First-principles data

Compound  Space group  Case  Theory  Remark  Result  experimental value
Rb₄AuS (rubidium gold sulfide)  R3̄m, no. 166  -  r²SCAN+rVV10  the magnetic order is undecided  maximum magnetic moment on an individual atom 0.06 μ_B; saturation magnetization 0.04 T; abs((N_↑ − N_↓)/(N_↑ + N_↓)) at EF 37 %  -
Ba₂IF₃  P3̄m1, no. 164  -  DFT-r2SCAN  -  average electron effective mass 0.52 m₀  -
Al₃P₂As  P3m1, no. 156  at 2 GPa  DFT-r2SCAN  -  lowest zone-center optical phonon frequency (negative if imaginary) 82.11 cm-1; average lattice thermal conductivity at 300 K 61.74 W/m·K; κL (⊥ c, 300 K) 70.14 W/m·K; lattice thermal conductivity in the c direction at 300 K 44.94 W/m·K; Tr(κL)/3 at 300 K with zero isotopic mass variance 61.74 W/m·K  -
SrNiO₃ (strontium nickel oxide)  P6₃mc, no. 186  -  r²SCAN+U  -  calculated direct gap Eg^dir 1.98 eV  -
Rb₄Hf₃S₁₄ (rubidium hafnium sulfide)  C2/c, no. 15  -  r²SCAN+rVV10  -  mean atomic volume 26.1 Å³ per atom  volume = 26.11 Å³/atom (153 K, diffraction)
(211)-oriented intermetallic ZrMnNi₄ surface  F4̄3m, no. 216  -  DFT-r2SCAN  -  surface energy 2.33 J/m²  -
α-FeSi2 on CdS(0001)  -  -  r²SCAN with HSE06 band edges  this method failed a lab check: a barrier's change between two contacts on one III–V crystal; this method failed a lab check: a barrier's change between two nitrides or other such compounds on Si or Ge  Schottky barrier to the conduction band 0.16 eV; Schottky barrier to the valence band 2.01 eV  -
Na₂UF₈ (sodium uranium fluoride)  I4/mmm, no. 139  -  DFT-HSE06  -  calculated band gap 4.67 eV  -
MgCdTe₂ (magnesium cadmium telluride)  P4̄m2, no. 115  -  Boltzmann equation in r²SCAN+rVV10  -  coherence fraction κC/(κP + κC) at 300 K from r2SCAN BTE calculations 0.90 %; ratio of maximum to minimum directional lattice thermal conductivity at 300 K from the Boltzmann transport equation with the r2SCAN functional 1.14; r2SCAN BTE phonon thermal conductivity κph in the direction of poorest heat conduction at 300 K 4.85 W/m·K; mean relative phonon linewidth at 300 K (BTE, r2SCAN) 1.33 %; average lattice thermal conductivity at 300 K (r2SCAN+rVV10) 5.29 W/m·K  -
intermetallic LaPd₅Sn₂  Immm, no. 71  -  DFT-r2SCAN  -  main component Vzz of the EFG tensor at La -9.34 ×10²¹ V/m²; ηQ(La) 0.65; absolute value of eQV_zz/h at the lanthanum nucleus 46.5 MHz; highest ν_NQR(La) 9.52 MHz; main component Vzz of the EFG tensor at Sn 13.5 ×10²¹ V/m²; ηQ(Sn) 0.65  -
Cs₂TlWF₆ (cesium thallium tungsten fluoride)  Fm3̄m, no. 225  -  r²SCAN+U shifted to the HSE06 gap  -  direct absorption onset at α = 10 μm⁻¹ 5.39 eV; α at 589 nm (direct transitions only) 0.00 per μm; photovoltaic efficiency limit of a 0.5 μm film from direct optical transitions 3.3 %  -
Y on GaN(0001)  -  -  r²SCAN with HSE06 band edges  this method failed its lab check  Schottky barrier to the conduction band 0.81 eV; Schottky barrier to the valence band 2.34 eV  -
TcAlGe (technetium aluminum germanide)  P4/mmm, no. 123  temperature: 300  Boltzmann equation in PET-MAD, on a structure that the potential relaxed and DFT didn't  -  κC/(κP + κC) at 300 K (phonon BTE, ML potential) 0.89 %; proportion of heat-carrying phonon scattering due to 4-phonon interactions at 300 K (Peierls-Boltzmann equation, machine-learning force field) 11.1 %; thermal-conductivity-weighted median phonon mean free path at 300 K from the BTE with a machine-learning interatomic potential 27.0 nm; κL along a at 300 K (MLIP, BTE) 12.36 W/m·K; lattice thermal conductivity κb at 300 K from BTE calculations with an ML potential 12.36 W/m·K; c-axis lattice thermal conductivity at 300 K from the Boltzmann transport equation with a machine-learned potential 11.13 W/m·K  -
InBr₂F  C2/m, no. 12  -  r²SCAN+rVV10 shifted to the HSE06 gap  -  long-wavelength refractive index 1.81; ε∞ 3.28; n at 589 nm 1.86; optical anisotropy Δn in the long-wavelength limit 0.125; Δn(589 nm) 0.139; Abbe number (νd) 25  -
BaLa2Sb2  P4/mbm  -  r²SCAN+rVV10  -  density of states at the Fermi energy 0.76 per eV per atom  -
cubic AlP  -  -  DFT (LDA)  -  enthalpy of formation -0.61 eV/atom  formation enthalpy = -166.5 kJ/mol (single crystal, 298 K)
Tl₂Hg₂ZnS₄ (thallium mercury zinc sulfide)  C2/c, no. 15  carriers: holes, per-atom: 0.05  DFT-PBEsol  -  Tc at a hole doping level of 0.05 per atom 3.4 K; Tc (anisotropic, 0.05 holes/atom) 3.5 K; EPC constant λ for p-type doping of 0.05 holes/atom 0.99; logarithmic average phonon frequency ω_log at 0.05 holes per atom 4.6 meV  -
CoV₃(PO₄)₄  P1, no. 1  -  r²SCAN+U  -  effective electron mass at 3° to the a direction 3.5 m₀; effective electron mass at 3° to the b* axis 3.9 m₀  -
intermetallic MnAgAu₂  I4̄m2, no. 119  -  DFT-r2SCAN  -  DOS at the Fermi level (SOC included) 0.31 per eV per atom  -
K₂TiO₃ (potassium titanium oxide)  Cmcm, no. 63  -  DFT-r2SCAN  -  one-dimensional rms displacement of K atoms at 0 K 0.061 angstrom; one-dimensional rms displacement of Ti atoms at 0 K 0.041 angstrom; one-dimensional rms displacement of O atoms at 0 K 0.066 angstrom  -
BaZn2P2  Pnma  -  r²SCAN shifted to the HSE06 gap  -  long-wavelength refractive index 3.24; ε∞ 10.5; n at 589 nm 3.85; optical anisotropy Δn in the long-wavelength limit 0.123; Δn(589 nm) 0.369; direct absorption onset at α = 1 μm⁻¹ 1.75 eV  -
Cd5Zn2Se7  R3m  +0.5% biaxial strain in the (0001) plane  Stillinger-Weber (force field)  -  total energy per atom referenced to zero strain 0.498 meV/atom; mean in-plane normal stress in the tension-positive convention 0.609 GPa  -
intermetallic Cu₆Zn₃Al  P2₁/m, no. 11  -  DFT-r2SCAN  -  mean atomic volume 12.3 Å³ per atom  -
NaPrO2  I41/amd  -  DFT-r2SCAN  -  frequency of the most intense IR-active phonon 343 cm-1; IIR of the strongest band 1016 km/mol; total infrared absorption intensity 2972 km/mol; ωLO,max 568 cm-1  -